First-principles data

With MACE-MPA-0 (machine-learned potential), we obtain for Pd-site Cu in trigonal Al₃Pd₂PtZr₃ (P31m, trigonal) (1 out of 6) an energy of substitution of 0.98 eV.
Calculations on tetragonal In₂MgCa (P4/mmm, tetragonal) with r2SCAN meta-GGA yield an interband ε_2 at 0.5 eV of 48, an interband ε_2 at 0.75 eV of 44, an interband ε_2 at 1 eV of 38, an interband ε_2 at 1.25 eV of 34, an interband ε_2 at 1.5 eV of 20 and an interband ε_2 at 2 eV of 11.
With r2SCAN, from the optical spectrum, we obtain for rhombohedral Ga₇N₆ (R3m, rhombohedral) a free-carrier plasma energy of 2.88 eV.
Calculations on rhombohedral TaGaBa₂O₆ (R3̄m, rhombohedral) with r2SCAN meta-GGA yield an energy above the convex hull of 42 meV per atom, a cohesive energy of 6.16 eV atom⁻¹, a ρ_calc of 7.47 g/cm^3 and a ΔH_f (incl. SOC) of -2.970 eV atom⁻¹.
With r2SCAN meta-GGA, we obtain for the (111̄) facet of monoclinic AuAgSe (C2/m, monoclinic) a surface energy of 0.26 J m-2.
Calculations on monoclinic NpLa₂Tl₃Se₆ (C2/m, monoclinic) with r2SCAN+rVV10 shifted to the HSE06 gap yield a static refractive index n(0) of 2.74, an optical dielectric constant of 7.51, a n at 589 nm of 3.35, a long-wavelength birefringence of 0.064 and a photon energy hν at the 1 per micron onset of direct absorption of 2.04 eV.
With r2SCAN meta-GGA, we obtain for orthorhombic SnZnCa₂O₅ (Cmc2₁, orthorhombic) an average phonon frequency of the Ca atoms of 221 1/cm, an average phonon frequency of the Zn atoms of 193 1/cm, an average phonon frequency of the Sn atoms of 205 1/cm and an average phonon frequency of the O atoms of 413 1/cm.
Calculations on triclinic InAu₂LaO₄ (P1̄, triclinic) with r2SCAN meta-GGA yield a formation energy ΔE_cp relative to the most competing phases of 85 meV per atom and a total density of states (TDOS) at E_F of 0.06 per eV per atom.
Calculations on PbS2 (I4/mcm) (+1.2% uniaxial strain along [100]) with HSE06 hybrid DFT yield a cell parameter along the c axis of 7.559 Å, a ρ_calc of 6.315 g/cm^3, an average nearest-neighbor distance of 2.407 Å, a minimum first-shell distance around S of 2.072 Å, a maximum distance from S to its first-shell neighbors of 2.072 Å and a mean strain normal to the load axis of -0.466 %.
With r2SCAN+rVV10, we obtain for P-3m1 SrMg2As2(0001) on Pnma CsPbBr3(010) a W_sep of 0.779 J m-2, a smallest cross-interface atomic separation of 2.61 Å and a dipole-induced potential shift at the interface of -0.960 eV.
Calculations on orthorhombic Ni₃Y₂ (Cmce, orthorhombic) with r2SCAN meta-GGA yield an Y 4d PDOS per atom integrated over occupied states of 2.2, an occupied Y 4d band centre relative to E_F of -2.31 eV, a Ni 3d PDOS per atom integrated over occupied states of 8.9 and an occupied Ni 3d band centre relative to E_F of -1.93 eV.
Calculations on the (112̄1) facet of hexagonal Ru₃YB₂ (P6/mmm, hexagonal) with DFT (PBEsol) yield a surface energy of 2.45 J m-2.
Calculations on Nb5SnB2 (I4/mcm) with r2SCAN meta-GGA yield a main component V_zz of the EFG tensor at Sn of 4.62 ×10²¹ V/m², a η_Q(Sn) of 0.00, a main component V_zz of the EFG tensor at B of 0.77 ×10²¹ V/m², a η_Q(B) of 0.02, an absolute value of eQV_zz/h at the boron nucleus of 0.753 MHz and a B NQR frequency ν_NQR (highest line) of 0.376 MHz.
With r2SCAN+U+rVV10, we obtain for monoclinic AuFeBr₅ (C2/c, monoclinic) a DOS at the Fermi level (SOC included) of 0.08 per eV per atom.
With r2SCAN meta-GGA, we obtain for cubic RhCeNaH₆ (F4̄3m, cubic) a ΔH_f of -0.52 eV atom⁻¹.
Calculations on monoclinic IrPdSe₄ (P2/m, monoclinic) with r2SCAN+rVV10 yield an unscreened Drude plasma energy of 3.48 eV, a minimum unscreened plasma energy over polarizations of 2.51 eV, an energy of the lowest-lying plasmon of 5.74 eV, a plasmonic quality factor −ε_1/ε_2 at 633 nm of 0.04, a solar absorptance of an opaque sample of 44 % and a daylight transmittance of a 10 nm film of 24 %.
Calculations on KCP (Cc) with HSE06 hybrid DFT yield a ΔH_f of 0.55 eV atom⁻¹.
With HSE06 hybrid DFT, we obtain for trigonal CaSr₂O₃ (P3̄m1, trigonal) a computed band gap of 4.87 eV.
With r2SCAN+U+rVV10, we obtain for trigonal Mn₂CaRb₃Br₉ (P3̄m1, trigonal) an electron DOS mass m_de of 0.60 m_e, a conduction band effective density of states N_c at 300 K of 1.2e+19 per cm³, an energy offset of the next same-spin conduction band of 0.05 eV, an effective mass (holes) of 3.0 m_e, a m_h* (DOS) of 6.6 m_e and a VB effective density of states at 300 K of 4.3e+20 per cm³.
Calculations on monoclinic Pd₂TeSe₃ (C2/m, monoclinic) with HSE06 hybrid DFT yield a computed band gap of 0.00 eV.
Calculations on Sn7Se2Te5 (C2/m) (+1.5% shear strain between [100] and [010]) with r2SCAN meta-GGA (remark: doubtful: differences from other cells or methods may come from unequal k-meshes, smearings or other settings; without LO-TO splitting) yield a highest Γ-point phonon frequency of 129 1/cm.
Calculations on tetragonal Al₂BaTe₄ (P4/nbm, tetragonal) with r2SCAN+rVV10 and r2SCAN yield an electron polaron coupling constant α of 0.785, an electron polaron binding energy of 18 meV, a polaron effective mass m*_p (electron) of 0.36 m_e and an average LO phonon energy of 22 meV.
With HSE06 hybrid DFT, we obtain for tetragonal Ru₂FeO₆ (P4₂/mnm, tetragonal) a computed lowest direct bandgap of 0.42 eV.
Calculations on Sm on top of AlSb(001) with r2SCAN meta-GGA yield an interface energy of -2.56 J m-2.
Calculations on trigonal Ag₂CaBaP₂ (P3̄m1, trigonal) with r2SCAN + spin-orbit coupling (remark: The undoped crystal's own electrons and holes change the coefficient by 10 μV/K or more up to 10¹⁹ per cm³ at 600 K and up to 10¹⁹ at 900 K, and the second set's often at heavier doping and lower temperature too. Those values hang on the gap, and on giving electrons and holes the same relaxation time. r2SCAN usually makes a gap too narrow. HSE06 gives these bands a gap of 0.55 eV) yield an intrinsic conductivity per unit relaxation time (σ/τ) at T = 300 K of 0.019 ×10¹⁸ per Ω m s, an intrinsic conductivity per unit relaxation time (σ/τ) at T = 600 K of 0.65 ×10¹⁸ per Ω m s and an intrinsic conductivity per unit relaxation time (σ/τ) at T = 900 K of 2.6 ×10¹⁸ per Ω m s.
Calculations on the orthorhombic SnS(100)/c-BN(111)B heterointerface with r2SCAN+rVV10 with HSE06 band edges yield a VBO (SnS − BN) of 0.50 eV and a CBO (SnS − BN) of -4.06 eV.
Calculations on Sm2O2S (P-3m1) with r2SCAN meta-GGA yield a ΔH_f of -3.45 eV atom⁻¹. Measurements on it find a formation enthalpy of -1747 kJ/mol, or -3.621 eV/atom (powder, average of compiled experimental values).
With r2SCAN meta-GGA, we obtain for TaPt8Zn2 (C2/m) a DOS at the Fermi level of 0.70 per eV per atom.
With HSE06 hybrid DFT, we obtain for Ru-site Cu (4-fold site) in monoclinic Ga₈Ru₃Y₃ (C2/m, monoclinic) (1 out of 6) a near-Fermi-level density of states (DOS, window half-width ≈ 0.4 eV) of 0.387 states/eV per atom.
Calculations on tavorite LiFe(SO4)F (P-1) with r2SCAN+U and HSE06 yield a static dielectric constant ε_0 of 6.8.
Calculations on orthorhombic GaMgON (Pca2₁, orthorhombic) with HSE06 hybrid DFT yield an optical dielectric constant of 3.85, a refraction index of 1.96, a n_max − n_min of 0.100, a reflectance R (hν < E_g) of 0.106 and an α_e of 5.45 Å³ per formula unit.
Calculations on trigonal Ge₃TeSe₂ (P3m1, trigonal) with r2SCAN+rVV10 (remark: without LO-TO splitting) yield a highest Γ-point phonon frequency of 203 1/cm.